{"formula": "scandium silver copper fluoride (ScAgCu₂F₈)", "sg": "I4̄", "case": "ε_biax = +3.6% in the (001) plane", "xc": "GGA-PBEsol", "largest atomic spin magnetic moment [μ_B]": 0.673, "energy relative to the unstrained structure [meV atom⁻¹]": 15.72, "⟨σ∥⟩ (tension positive) [GPa]": 5.609}
{"formula": "Co2CrGaO6", "sg": "R3", "xc": "PBEsol+SOC", "largest atomic spin magnetic moment [μ_B]": 2.534, "highest atom-resolved orbital moment mL in absolute value [μ_B]": 0.028}
{"formula": "Pt2Re2Se5Te3", "sg": "P3m1", "xc": "GAM", "remark": "doubtful", "largest atomic spin magnetic moment [μ_B]": 0.542}
{"formula": "NiB2O4", "sg": "C2/c", "case": "spins 90° spiral", "xc": "WC", "largest atomic spin magnetic moment [μ_B]": 1.577, "ΔE with respect to the FM-start solution [meV per Ni atom]": 1.348}
{"formula": "BaFeSbO6", "sg": "P312", "case": "spins alternating (10-10) planes", "xc": "OFR2", "largest atomic spin magnetic moment [μ_B]": 2.273}
{"formula": "Sr2CoNbO6", "sg": "Fm-3m", "case": "neutral Sr vacancy, 40-atom cell", "xc": "GGA-PBEsol", "largest atomic spin magnetic moment [μ_B]": 0.373}
{"formula": "magnesium manganese chloride (MgMnCl₄)", "sg": "P2/m", "xc": "LDA", "largest atomic spin magnetic moment [μ_B]": 4.411}
{"formula": "calcium diiodide", "sg": "R3̄m", "case": "point defect S_{I}, substitution level 1/24", "xc": "r2SCAN+D3(BJ)", "remark": "doubtful: differences from other cells or methods may come from unequal k-meshes, smearings or other settings", "largest atomic spin magnetic moment [μ_B]": 0.679}
{"formula": "vanadium tin platinum sulfide (V₂SnPtS₈)", "sg": "P3m1", "xc": "r2SCAN0", "largest atomic spin magnetic moment [μ_B]": 1.161}
{"formula": "V₂OH₂F₂", "sg": "C2/c", "xc": "HISS", "largest atomic spin magnetic moment [μ_B]": 1.565}
{"formula": "barium copper nickel oxide (Ba₂CuNiO₄)", "sg": "C2/m", "case": "ε_biax = -3% in the (001) plane", "xc": "GGA-PBEsol", "largest atomic spin magnetic moment [μ_B]": 0.479, "energy relative to the unstrained structure [meV atom⁻¹]": 18.48, "⟨σ∥⟩ (tension positive) [GPa]": -6.713}
{"formula": "double perovskite LiLa₂RuO₆", "xc": "HISS", "remark": "not the ground state; doubtful: differences from other cells or methods may come from unequal k-meshes, smearings or other settings", "largest atomic spin magnetic moment [μ_B]": 1.925, "experiment": "ordered moment 2.2 μB (for Ru, give or take 0.2, by neutron diffraction)"}